DFT results

r2SCAN meta-GGA run on AlSb in F-43m finished: directionally averaged lattice thermal conductivity κ_L at 300 K = 60.97 W/m-K, average κ_L at 300 K (isotopically pure) = 64.31 W/m-K [lab value: thermal conductivity 0.56 W/(cm K) (zincblende, 300 K)]
r²SCAN+rVV10 run on SnCu2O5 in P1, #1 finished: mean atomic volume = 11.5 Å³ per atom
HSE06 with spin–orbit coupling run on Ge2Sb2Se5 in P-3m1, #164 finished: intrinsic electrical conductivity divided by the relaxation time at 300 K = 0.00038 ×10¹⁸ per Ω m s, intrinsic electrical conductivity divided by the relaxation time at 600 K = 0.050 ×10¹⁸ per Ω m s, intrinsic electrical conductivity divided by the relaxation time at 900 K = 0.39 ×10¹⁸ per Ω m s
r2SCAN meta-GGA run on Al2BaP2 in P21/c, #14 finished: calculated E_gap = 1.30 eV
r²SCAN+rVV10 run on PdK2Br4Cl2 in C2/m, #12 finished: splitting of the top two valence bands = 0.22 eV
r2SCAN meta-GGA run on PtNiCr in Imm2, #44 finished: 3d-projected electron count per Cr site in the occupied bands = 5.0, occupied Cr 3d band centre relative to E_F = -2.18 eV, 3d-projected electron count per Ni site in the occupied bands = 8.8, occupied Ni 3d band centre relative to E_F = -1.68 eV, 5d-projected electron count per Pt site in the occupied bands = 8.9, occupied Pt 5d band centre relative to E_F = -4.01 eV
r2SCAN meta-GGA run on Fe8Hf3Y in R3m, #160 finished: worst-axis ρ_0λ = 19.7 ×10⁻¹⁶ Ω m², spin polarization of the current = 8 %
r2SCAN meta-GGA run on (0001)-oriented Ga3Pt2 surface in P-3m1, #164, Ga-terminated, with Pt beneath finished: electron work function = 4.46 eV
r²SCAN+rVV10 run on SiTeS in I212121, #24 finished: shear elastic modulus = 18 GPa, Young's modulus = 44 GPa
SOGGA run on (1 0 0)-oriented FeNi3 surface in P4/nmm, #129, film 7.3 angstroms in thickness (remark: doubtful: it includes the strain energy of another functional's geometry) finished: γ_surf = 2.87 J/m^2
r2SCAN meta-GGA run on Ba2RbTeO6 in P21/c, #14 finished: density of states at the Fermi level with spin-orbit coupling = 0.29 per eV per atom
HSE06 hybrid DFT run on ScNiSi in P-62m, on the lattice of ScNiAl finished: N(E) within ~0.2 eV of E_F = 0.274 states/eV per atom
r2SCAN meta-GGA run on LaCu10Ag in Pmmm finished: principal EFG component V_zz at the La site = 7.05 ×10²¹ V/m², La-site field-gradient asymmetry parameter = 0.07, unsigned quadrupole coupling constant (QCC) of La = 35.1 MHz, position of the highest-frequency peak in the lanthanum NQR spectrum = 7.52 MHz, principal EFG component V_zz at the Ag site = 5.34 ×10²¹ V/m², Ag-site field-gradient asymmetry parameter = 0.14
r²SCAN+rVV10 run on Sn2PuRbF8 in P2/m, #10 finished: calculated smallest valence-to-conduction band separation at the same k-point = 1.32 eV, calculated fundamental gap including spin–orbit effects = 1.03 eV
r2SCAN meta-GGA run on GaCuY in P-6m2, #187 finished: worst-axis ρ_0λ = 22.0 ×10⁻¹⁶ Ω m²
r²SCAN+rVV10 run on (1 1 0)-oriented Bi4Y5Se surface in I4/m, #87, YBi-terminated, with Bi beneath finished: half the trace of the surface stress tensor (tensile positive) = 1.1 N/m
r²SCAN+rVV10 and r²SCAN run on ordered Hg0.5Zn0.5Se in Pmn21, #31 (remark: signs depend on the cell's orientation) finished: piezoelectric constant e15 = 0.20 C m⁻², piezoelectric constant e24 = 0.20 C m⁻², piezoelectric constant e31 = 0.23 C m⁻², piezoelectric constant e32 = 0.18 C m⁻², piezoelectric constant e33 = -0.28 C m⁻²
r2SCAN meta-GGA run on Gd2NCl3 in Pbcn finished: first-order pressure coefficient of the electronic gap = 24.3 meV/GPa, calculated band-gap deformation potential dE_g/d ln V = -1.53 eV, calculated volume deformation potential of the minimum direct band gap = -1.46 eV, d ln M/d ln V = 0.01, K = 63.2 GPa
r²SCAN+U run on scheelite-type yttrium chromate(V) finished: calculated E_gap = 0.51 eV
r2SCAN meta-GGA run on Y4Ge2N in I4/mmm finished: small-sphere absorption in water over the 400–700 nm range = 16 μm²/μm³, small-sphere absorption in water over the 700–1350 nm range = 7.6 μm²/μm³
r2SCAN meta-GGA run on YZrPd6 in P4/mmm finished: ω_p = 4.10 eV, rms Fermi velocity ⟨v_F²⟩^(1/2) = 7.60 ×10⁵ m/s, ρ·λ = 23.6 ×10⁻¹⁶ Ω m², minimum plasma frequency = 4.09 eV, ħω_p (max) = 4.14 eV, best-axis ρλ = 22.9 ×10⁻¹⁶ Ω m²
HSE06 hybrid DFT run on chalcopyrite copper gallium ditelluride, temperature: 300 finished: lattice contribution to the thermal conductivity at 300 K, maximum over all directions (Boltzmann transport, HSE06) = 10.32 W/m-K, average isotopically pure lattice thermal conductivity at 300 K (BTE, HSE06) = 10.13 W/m-K, Γ_4ph/Γ_total of heat-carrying modes (300 K, BTE, HSE06) = 15.0 %, phonon mean free path at 50% cumulative lattice thermal conductivity at 300 K (BTE, HSE06) = 158.4 nm, κ_ph(300 K) along a from HSE06 Boltzmann transport calculations = 9.76 W/m-K, b-axis lattice thermal conductivity at 300 K (HSE06, phonon BTE) = 9.76 W/m-K [lab value: thermal conductivity 6.7 W/(m K) (300 K, less the electrons' part, lattice part)]
HSE06 hybrid DFT run on Pd9AgBi2 in P4/mmm, at 8 GPa finished: mean atomic volume = 15.8 Å³ per atom
DFT (PBEsol) run on Y2SH4 in R-3m, #166 finished: lowest zone-center optical phonon frequency (negative if imaginary) = 116.8 cm⁻¹